Calculated properties

Task: estimate the hybrid DFT (HSE06) result for Cu2CdSnTe4 in Ama2.
Answer: calculated minimum direct band gap 0.452 eV

Task: estimate the hybrid DFT (HSE06) result for Y2NbVO8 in I-4m2 (+1% isotropic strain within the (110) plane).
Answer: calculated minimum direct band gap 4.995 eV, E(ε) − E(0) 1.438 meV/atom and average in-plane stress (σxx + σyy)/2 (tensile > 0) 1.801 GPa

Task: estimate the GW (G0W0@r²SCAN) result for Ba2Sb2S5 in P21/c.
Answer: calculated minimum direct band gap 2.491 eV

Q: What does DD-RSH-CAM give for monoclinic NO2 in P21/c?
A: The calculated minimum direct band gap is 7.350 eV.

Q: What does mBJ give for Mg3MoP4 in Pmn21?
A: The calculated minimum direct band gap is 1.144 eV.

Task: estimate the DFT (r2SCAN) result for GaAl7P2As6 in Pm (+2% isotropic strain within the (100) plane).
Answer: calculated minimum direct band gap 1.577 eV

Q: What does HSE06+D3(BJ) give for C4H9Cl2F3O3PSeSb in P2_1/c?
A: The calculated minimum direct band gap is 4.699 eV and the directionally averaged hole effective mass (harmonic mean) is 3.381 m0.

Q: What does hybrid DFT (HSE06) give for the (110) surface of Pb2Sn2SSe3 in P4mm (9.0 Å film)?
A: The calculated minimum direct band gap is 0.968 eV.

Task: estimate the r²SCAN+D3(BJ) result for Sc2BiSbTe6 in Cm.
Answer: calculated minimum direct band gap 0.790 eV

Q: What does B1WC give for CuHg2AlTe4 in I-4?
A: The calculated minimum direct band gap is 0.885 eV.

Q: What does hybrid DFT (HSE06) give for Ba3PbW2O6F8 in P1?
A: The calculated minimum direct band gap is 4.911 eV.

Q: What does hybrid DFT (HSE06) give for Be2Zn3S5 in R3m?
A: The calculated minimum direct band gap is 3.954 eV.

Q: What does hybrid DFT (HSE06) give for Cs2Y2S3Te in P3m1 (-4.5% (0001) biaxial strain, out-of-plane dimension fixed)?
A: The calculated minimum direct band gap is 2.022 eV.

Task: estimate the DFT (r2SCAN) result for In2PAs in Pmn2_1.
Answer: calculated minimum direct band gap 0.501 eV

Q: What does hybrid DFT (HSE06) give for CdHg3S4 in P-43m (-1.5% isotropic strain within the (110) plane)?
A: The calculated minimum direct band gap is 0.793 eV.

Task: estimate the hybrid DFT (HSE06) result for RbGeSbBr6 in P312.
Answer: calculated minimum direct band gap 3.463 eV

Q: What does MS2 give for Sn3Ge2SiN8 in R3m?
A: The calculated minimum direct band gap is 0.954 eV.

Q: What does HSE06@PBE give for NaCl (+2.25% isotropic strain within the (110) plane)?
A: The calculated minimum direct band gap is 6.260 eV.
When unstrained NaCl (Fm-3m) is measured, the band gap is 9.0 eV.

Q: What does DFT (PBEsol) give for a 2D slab of CaOBr in C2/m (layer number N = 1)?
A: The calculated minimum direct band gap is 3.074 eV.

Q: What does DFT (r2SCAN) give for Ge4Sn2S4TeSe in Cm (remark: doubtful: it relaxed to a cell whose proportions differ from the given one's by over 8%)?
A: The calculated minimum direct band gap is 0.420 eV.

Q: What does r²SCAN+rVV10 give for AsS2 in C2/m (using the SbS2 cell parameters)?
A: The calculated minimum direct band gap is 1.432 eV.

Q: What does hybrid DFT (HSE06) give for BaCaTe2 in R3m?
A: The calculated minimum direct band gap is 2.830 eV.

Q: What does hybrid DFT (HSE06) give for Ga3AlAs2Sb2 in R3m (-2% uniaxial strain along [1-100])?
A: The calculated minimum direct band gap is 0.173 eV.

Q: What does r²SCAN+D3(BJ)-ATM give for MgLa2SnO6 in R-3 (uniaxial strain ε = +2.4% along [0001])?
A: The calculated minimum direct band gap is 5.197 eV.

Task: estimate the hybrid DFT (HSE06) result for AlN in F-43m (at 12 GPa).
Answer: calculated minimum direct band gap 6.103 eV and directionally averaged hole effective mass (harmonic mean) 0.676 m0
As measured, AlN (F-43m) has a smallest direct gap of 5.93 eV (film, spectroscopic ellipsometry).

Q: What does BLYP+D3 give for InAl4AsSb4 in I-4 (1 GPa)?
A: The calculated minimum direct band gap is 0.970 eV.

Q: What does DFT (PBEsol) give for InAl3SbAs3 in P3m1 (-1.5% isotropic strain within the (10-10) plane)?
A: The calculated minimum direct band gap is 0.381 eV.

Q: What does DD-RSH-CAM give for NaCaLaF6 in P3 (-3% (0001) biaxial strain, out-of-plane dimension fixed)?
A: The calculated minimum direct band gap is 13.90 eV.

Q: What does PBEsol+D3(BJ)-ATM give for GeSe2 in I-42d (2 GPa) (remark: doubtful: it relaxed to a cell whose proportions differ from the given one's by over 8%)?
A: The calculated minimum direct band gap is 1.039 eV.
In experiments on GeSe2 (P21/c) at ambient pressure, the band gap is 2.5 eV (crystalline).

Task: estimate the evGW@r²SCAN result for H2HgNCl in Pmma (+1% uniaxial strain along [010], other dimensions held).
Answer: calculated minimum direct band gap 5.629 eV

Q: What does MS0 give for LiAlS2 in I-42d?
A: The calculated minimum direct band gap is 4.325 eV.

Q: What does hybrid DFT (HSE06) give for BaSrHf2O6 in R3 (at 2.5 GPa)?
A: The calculated minimum direct band gap is 6.173 eV.